Computed values

Within DFT-PBEsol, Y$_{6}$In$_{2}$GaP$_{3}$ (space group C2/m) (under biaxial strain of +1% in the (010) plane, other dimensions fixed) is found to have a lowest zone-center optical phonon frequency (negative if imaginary) of 49.68 cm-1.
YZn$_{3}$Sb$_{3}$ (space group P6$_{3}$/mmc) was studied in SevenNet-0 (machine-learned potential), where its lowest zone-center optical phonon frequency (negative if imaginary) equals -34.04 cm-1.
Within HSE12s, MgPtPd$_{2}$ (space group P4/mmm) ((001)-plane biaxial strain: -1%) is found to have a lowest zone-center optical phonon frequency (negative if imaginary) of 124.6 cm-1.
MgTaPt$_{2}$ (space group P4/mmm) was studied in PET-MAD-S 1.6 (machine-learned potential), where its lowest zone-center optical phonon frequency (negative if imaginary) equals 83.90 cm-1.
Within SG4, RbCaSbI$_{6}$ (space group P312) (under biaxial strain of +1.5% in the (0001) plane, other dimensions fixed) is found to have a lowest zone-center optical phonon frequency (negative if imaginary) of 15.88 cm-1.
TiPdGe (space group P$\bar{6}$2m) was studied in SevenNet-0 (machine-learned potential), where its lowest zone-center optical phonon frequency (negative if imaginary) equals 50.68 cm-1.
MgPdAu$_{6}$ (space group I4/mmm) was studied in PET-OMat-S (machine-learned potential), where its lowest zone-center optical phonon frequency (negative if imaginary) equals 49.14 cm-1.
ScHfIr2 (space group Cmmm) was studied in DFT-PBEsol, where its lowest zone-center optical phonon frequency (negative if imaginary) equals 45.35 cm-1, its electron-phonon coupling strength λ equals 0.345 and its 300 K electron mean free path equals 13.26 nm.
Sc$_{2}$BC$_{2}$ (space group I4/mmm) was studied in MACE-MPA-0 (machine-learned potential), where its lowest zone-center optical phonon frequency (negative if imaginary) equals 201.3 cm-1.
wurtzite MgTe (space group P63mc) (at 2 GPa) was studied in DFT-PBEsol, where its lowest zone-center optical phonon frequency (negative if imaginary) equals 31.06 cm-1, its κ$_{l}$,avg (300 K) equals 4.520 W/(m·K), its κ$_{ph}$(300 K) perpendicular to the c axis equals 4.232 W/(m·K), its κ$_{L}$,c(300 K) equals 5.098 W/(m·K) and its κ$_{l}$,avg (300 K, no isotope scattering) equals 4.625 W/(m·K).
Within DFT (r2SCAN), Na$_{7}$TaO$_{6}$ (space group R3) is found to have a lowest zone-center optical phonon frequency (negative if imaginary) of 74.37 cm-1, an average ε$_{∞}$ of 3.040, a polarization-averaged long-wavelength refractive index of 1.744 and a double refraction (n$_{e}$ − n$_{o}$) of -0.023.
SbSBr (space group C2/m) (at 2 gigapascals) was studied in MACE-MPA-0+D3(BJ) (machine-learned potential), where its lowest zone-center optical phonon frequency (negative if imaginary) equals 61.80 cm-1.
VGe$_{2}$ (space group I4/mmm) (applied [001]–[110] shear of +1.8%) was studied in DFT-PBEsol, where its lowest zone-center optical phonon frequency (negative if imaginary) equals 172.7 cm-1.
Within DFT-PBEsol, orthorhombic perovskite BaTiO$_{3}$ (applied [010]–[001] shear of +4.5%) is found to have a lowest zone-center optical phonon frequency (negative if imaginary) of -81.16 cm-1, an average ε$_{∞}$ of 6.077 and a polarization-averaged long-wavelength refractive index of 2.465. Experimentally, unstrained BaTiO3 (orthorhombic, Amm2) has a refractive index of 2.395 (at 589 nm, least principal value). Experimentally, unstrained BaTiO3 (tetragonal perovskite, P4mm) has an electronic permittivity of 5.3 (single crystal, ellipsometry).
CoCu5 (space group Cmmm) was studied in DFT (r2SCAN), where its lowest zone-center optical phonon frequency (negative if imaginary) equals 158.3 cm-1.
Within HSE12s, LiBiF4 (space group I41/amd) is found to have a lowest zone-center optical phonon frequency (negative if imaginary) of -170.9 cm-1.
Co$_{8}$TiMn$_{3}$Ga$_{4}$ (space group Pm$\bar{3}$m) was studied in DFT-PBEsol, where its lowest zone-center optical phonon frequency (negative if imaginary) equals 113.4 cm-1.
Within hybrid DFT (HSE06), Rb4ZnP2 (space group R-3m) is found to have a lowest zone-center optical phonon frequency (negative if imaginary) of 39.11 cm-1.
Within DFT-PBEsol, Cd2MnS3 (space group P63mc) (+3% biaxial strain in the (11-20) plane) (remark: not the ground state) is found to have a lowest zone-center optical phonon frequency (negative if imaginary) of 25.76 cm-1.
Hf3WO8 (space group Immm) (on the lattice of Ir3WO8) was studied in DFT-PBEsol, where its lowest zone-center optical phonon frequency (negative if imaginary) equals -158.5 cm-1.
Within DFT-PBEsol, AgCu$_{2}$I$_{4}$ (space group P$\bar{4}$2m) ((001)-plane biaxial strain: +1.2%) is found to have a lowest zone-center optical phonon frequency (negative if imaginary) of 44.62 cm-1.
Within DFT-PBEsol, CaGe (space group Cmcm) (fixed CaSn cell) is found to have a lowest zone-center optical phonon frequency (negative if imaginary) of 77.83 cm-1.
Within DFT-PBEsol, Sr4ZrPb3O12 (space group P-1) (-1.6% biaxial strain in the (010) plane) is found to have a lowest zone-center optical phonon frequency (negative if imaginary) of 71.99 cm-1, an average ε$_{∞}$ of 5.617 and a polarization-averaged long-wavelength refractive index of 2.370.
Within DFT (LDA), In$_{2}$AlGaTe$_{4}$ (space group P1) is found to have a lowest zone-center optical phonon frequency (negative if imaginary) of 22.12 cm-1.